Simulation summary

Crystal & Space group & System & Functional & Remark & Result & measured \\
\hline
Sc6Ge2BiTe3 & C2/m & - & r2SCAN meta-GGA & - & incompressibility 69 GPa & - \\
TaPd6Zn & P4/mmm & - & HSE06 hybrid DFT & - & C33 246.4 GPa; C44 105.2 GPa; Poisson's ratio ν_H in the Hill approximation 0.299; aggregate compressional wave velocity V_P 4.889 km s⁻¹; transverse acoustic velocity v_T in polycrystalline form 2.616 km s⁻¹; Debye temperature from elastic wave velocities 353.3 K & - \\
IrNi3Y2Si4 & P-4m2 & - & r2SCAN meta-GGA & - & DOS at the Fermi level (SOC included) 0.43 per eV per atom; SOC-corrected cohesive energy 5.63 eV per atom & - \\
tellurobismuthite (bismuth telluride) & - & - & MS2, Reuss's bound, as under hydrostatic pressure & - & incompressibility 10 GPa & bulk modulus 37.4 GPa (at room temperature) \\
CaLa3S4 & Cmmm & - & r2SCAN meta-GGA & - & reflectance dip wavelength 390 nm; reflectivity at the dip 6 % & - \\
Ni3Co & Pmma & - & r2SCAN meta-GGA & - & total magnetic moment per atom 1.02 μB per atom & Co0.25Ni0.75 (alloy, fcc, Fm-3m): saturation moment per atom 0.876 μB (298 K) \\
GaBiO3 & P4mm & hole transport & HSE06 with spin–orbit coupling & - & peak relaxation-time-normalized power factor at 300 K 11 ×10¹⁰ W/(m K² s); peak relaxation-time-normalized power factor at 600 K 33 ×10¹⁰ W/(m K² s); peak relaxation-time-normalized power factor at 900 K 57 ×10¹⁰ W/(m K² s) & - \\
Zn12Ni5Ba2 & R-3m & - & r2SCAN meta-GGA & - & Ba 5p PDOS per atom integrated over occupied states 6.0; barium 5p band centre (filled states only, Fermi level at zero) -13.61 eV; Ni 3d PDOS per atom integrated over occupied states 9.1; nickel 3d band centre (filled states only, Fermi level at zero) -1.69 eV; Zn 3d PDOS per atom integrated over occupied states 10; zinc 3d band centre (filled states only, Fermi level at zero) -7.48 eV & - \\
Cu2Se (copper(I) selenide) & Pca21 & wavelength: 980, thickness: 1500, diameter: 20, bias: 2, gap: HSE06, bands: hse06, electron mobility: 400 & a photodiode's simulation (drift-diffusion from r2SCAN+rVV10 and HSE06, with an input set by hand) & with an input set by hand & PD bandwidth 10.56 GHz; quantum efficiency under 980 nm illumination 99 %; product of 3 dB bandwidth and QE 10.44 GHz; saturation photocurrent density 1527.0 A/cm² & - \\
ULiRbS3 & Cmcm & - & r2SCAN+rVV10 shifted to the HSE06 gap & - & zero-frequency electronic refractive index 2.12; ε_∞ 4.50; refractive index n (λ = 589 nm) 2.22; long-wavelength birefringence 0.197; birefringence at a wavelength of 589 nm 0.252; optical absorption edge at 1 μm⁻¹ (direct transitions only) 2.84 eV & - \\
NiAs-type PtSb & - & (10-10) surface plane & r2SCAN meta-GGA & - & vacuum work function 4.61 eV & - \\
ScYNaKTe4 & P2/m & - & PET-OMAD-S (machine-learned potential) & - & cell volume per atom 31.4 Å³/atom & - \\
ZnCaSrSb2 & Cmc21 & at 600 K & r2SCAN+rVV10 & - & lattice thermal conductivity along the a axis 1.3 W/(m·K); b-direction phonon thermal conductivity k_ph 0.87 W/(m·K); phonon thermal conductivity parallel to c 0.70 W/(m·K) & - \\
Sr3Rh2O7 & I4/mmm & - & r2SCAN meta-GGA & - & distance between the nearest rhodium and oxygen atoms 1.95 Å; distance between the nearest strontium and oxygen atoms 2.44 Å & - \\
τ-zirconium(IV) hydrogen phosphate & - & - & r2SCAN meta-GGA & - & total magnetic moment per atom 0.00 μB per atom & - \\
SnAgCa & Imm2 & - & r2SCAN meta-GGA & - & ρλ product along the least favorable axis 83.4 ×10⁻¹⁶ Ω m² & - \\
GaBeFeV & F-43m & - & r2SCAN meta-GGA & - & cell volume per atom 11.2 Å³/atom & - \\
beta-silver telluride & P21/c & - & HSE06 hybrid DFT & - & theoretical E_g 0.00 eV & band gap 0.05 eV \\
C15 Ir2Sc & - & - & r2SCANh & - & a 7.342 Å & a = 7.348 Å (diffraction) \\
Sn4Zr6Y & R-3m & - & r2SCAN meta-GGA & - & shear modulus 30.9 GPa; elastic modulus (E) 83.9 GPa; transverse contraction ratio 0.36; ρ 7.13 g/cc; bulk modulus (K) 96.8 GPa; A_U 5.0 & - \\
Rb5PuO6 & C2/m & - & r2SCAN meta-GGA & - & ΔE_f -2.05 eV per atom & - \\
CuSc3N & Cmcm & - & r2SCAN meta-GGA & - & V_zz at the Cu nucleus 3.89 ×10²¹ V/m²; EFG asymmetry parameter η at the Cu site 0.41; abs(C_Q) for Cu 20.7 MHz; max. NQR freq. (Cu) 10.6 MHz; V_zz at the N nucleus -0.44 ×10²¹ V/m²; EFG asymmetry parameter η at the N site 0.83 & - \\
Li2Cs2SeTe & P4mm & - & r2SCAN meta-GGA & - & theoretical smallest direct gap 2.702 eV & - \\
AlPtNb & Cmcm & (010) surface plane & r2SCAN meta-GGA & - & vacuum work function 4.43 eV & - \\
Sn2HfGeO8 & Cmmm & - & SCAN+rVV10 & - & electron band mass 0.29 m_e & - \\
Ga2MgBa2P4 & C2/m & hole transport & HSE06 with spin–orbit coupling & - & S at carrier concentration 1e+18 cm⁻³ and T = 600 K 681 μV/K; S at carrier concentration 1e+19 cm⁻³ and T = 600 K 485 μV/K; S at carrier concentration 1e+20 cm⁻³ and T = 600 K 287 μV/K; S at carrier concentration 1e+21 cm⁻³ and T = 600 K 100 μV/K & - \\
Ru4La3P4 & Immm & - & r2SCAN meta-GGA & metallic, and in good metals electrons carry most of the heat & Pugh's ductility index (B/G) 2.41; longitudinal sound velocity 5.29 km s⁻¹; transverse acoustic velocity 2.73 km s⁻¹; Debye sound velocity v_D 3.06 km s⁻¹; Debye temperature 344 K; lower limit of lattice thermal conductivity 0.85 W/(m·K) & - \\
AlTa5Ge2 & I4/mcm & - & r2SCAN meta-GGA & - & DOS at the Fermi level 0.18 per eV per atom & - \\
Y3SnSe6 & Cmc21 & - & r2SCAN+rVV10 & - & ΔE_f -1.69 eV per atom & - \\
OsGe2 (osmium digermanide) & C2/m & - & optB86b-vdW & - & a 9.050 Å; b 3.115 Å; c-axis length 7.714 Å; unit-cell angle β 119.19 deg & - \\
Ga3BiN4 & Pmm2 & - & r2SCAN meta-GGA & - & ρ 7.361 g/cc; nearest-neighbor distance averaged over all atoms 2.003 Å; a 3.288 Å; b 6.946 Å; c-axis length 4.683 Å; mean bond length between the Bi site and its 4 nearest neighbours 2.345 Å & - \\
HgPbSSe & Cm & - & DFT (PBEsol) & - & ΔE_f -0.32 eV per atom & - \\